Task: estimate the r2SCAN result for Pd6As in P4/mmm, #123.
Answer: energy of formation -0.23 eV/atom

Q: What does PBEsol give for Al6P5N in P31m, #157?
A: The volume is 18.3 Å³/atom.

Task: estimate the phonons alone in r²SCAN, at 300 K result for Zr2SiAsSe2 in P-4m2.
Answer: mean free path of electrons at 300 K in r2SCAN 6.0 nm

Task: estimate the LDA result for M'-type yttrium orthotantalate.
Answer: energy of formation -3.67 eV/atom
Experiment gives it a formation enthalpy of -2067 kJ/mol, or -3.571 eV/atom (M' monoclinic, powder, 298 K, oxide melt solution calorimetry with literature oxide enthalpies).

Task: estimate the PBEsol+DMFT at 600 K with a fixed double counting result for half-Heusler TiNiSb (double counting: fixed, kelvin: 600).
Answer: magnetic ions' share of the states at the poorer edge of the gap by DMFT, taken as 0 if there is no gap or a wide band sets it 0.0 %

Task: estimate the r²SCAN+rVV10 result for HgV2O6 (mercury(II) metavanadate) in C2/m, #12.
Answer: energy of formation -2.10 eV/atom

Q: What does HSE06 give for Ca4SiN4 in P21/c, #14?
A: The computed band gap is 2.46 eV.

Task: estimate the r2SCAN result for Lu2MnFeO6 in P21/c.
Answer: volume 10.9 Å³/atom

Q: What does AMSET in r²SCAN with spin-orbit coupling give for Li4AgCl5 in I4/mmm, #139 (temperature: 300, carriers: holes, doping: 19)?
A: The Seebeck coefficient with 10¹⁹ holes per cm³ at 300 K by AMSET is 291 μV/K.

Task: estimate the r2SCAN result for CaBiO2Cl in P21/m, #11.
Answer: volume 19.8 Å³/atom

Q: What does PET-MAD-S 1.6 (machine-learned potential) give for Al4AsBi3 in P-4m2, #115?
A: The elastic constant C44 is 39.04 GPa, the Poisson's ratio (Hill average) is 0.252, the longitudinal speed of sound in a polycrystal is 3.958 km/s, the transverse speed of sound in a polycrystal is 2.279 km/s and the elastic Debye temperature is 243.0 K.

Task: estimate the an independent-particle absorption spectrum (r²SCAN, shifted to HSE06's gap) result for Mg5BeP4 in P-3m1, #164.
Answer: electronic permittivity by independent particles 8.27, long-wave birefringence by independent particles 0.054, long-wave refractive index by independent particles 2.88, spread of the onset of absorption between polarisations 0.26 eV and computed height of the onset of absorption above the band gap 1.11 eV